| compound | cell volume [Å³], experimental |
|---|---|
| TmTe (Fm-3m, 8 atoms per cell, diffraction) | 255.6 |
| Al7C3N3 (12H, P63mc, 26 atoms per cell) | 285.7 |
| CrTe (P63/mmc, 4 atoms per cell, diffraction) | 85.25 |
| Ba2GeS4 (Pnma, Z = 4, diffraction) | 753.6 |
| MnAl (P4/mmm, 2 atoms per cell, powder, synchrotron X-ray diffraction) | 27.74 |
| PbO (P4/nmm, 4 atoms per cell, 78 K, diffraction) | 78.52 |
| Mg2SnO4 (alloy, Fd-3m, 56 atoms per cell) | 636.1 |
| WC0.50 (alloy, β''-W2C (α-W2C), C6 anti-CdI2 type, P-3m1, 3 atoms per cell) | 36.88 |
| YbCu4Ag (F-43m, 24 atoms per cell, polycrystal, X-ray powder diffraction) | 353.3 |
| ThNi2B2C (I4/mmm, 12 atoms per cell, polycrystal, powder X-ray diffraction) | 139.5 |
| AuZn (CsCl type, Pm-3m, Z = 1) | 31.45 |
| Lu2O3 (bixbyite, Ia-3, 80 atoms per cell) | 1124 |
| Co2Ta (C15, Fd-3m, Z = 8) | 307.8 |
| C8H9N3O3 (P21, 46 atoms per cell, 173 K, diffraction) | 441.4 |
| CaAlF5 (C2/c, Z = 4, diffraction) | 366.4 |
| MnO2 (rutile type, P42/mnm, 6 atoms per cell, X-ray diffraction) | 56.01 |
| InSe (P63/mmc, 8 atoms per cell, powder, X-ray diffraction) | 230.3 |
| Mg3Pr (cubic, Fm-3m, 16 atoms per cell) | 400.3 |
| Be3Al2Si6O18 (beryl, P6/mcc, 58 atoms per cell, alkali-free natural beryl) | 673.6 |
| NdOs4P12 (filled skutterudite, Im-3, Z = 2) | 524.3 |
| InS (orthorhombic, Pnnm, 8 atoms per cell, single crystal, 275 K, single-crystal X-ray diffraction) | 187 |
| WS2 (3R, R3m, hexagonal axes, 9 atoms per cell) | 159.7 |
| MgSe (rock-salt, Fm-3m, Z = 4) | 163 |
| Li2Si2O5 (Ccc2, 36 atoms per cell, powder, transmission XRD in a capillary) | 406.9 |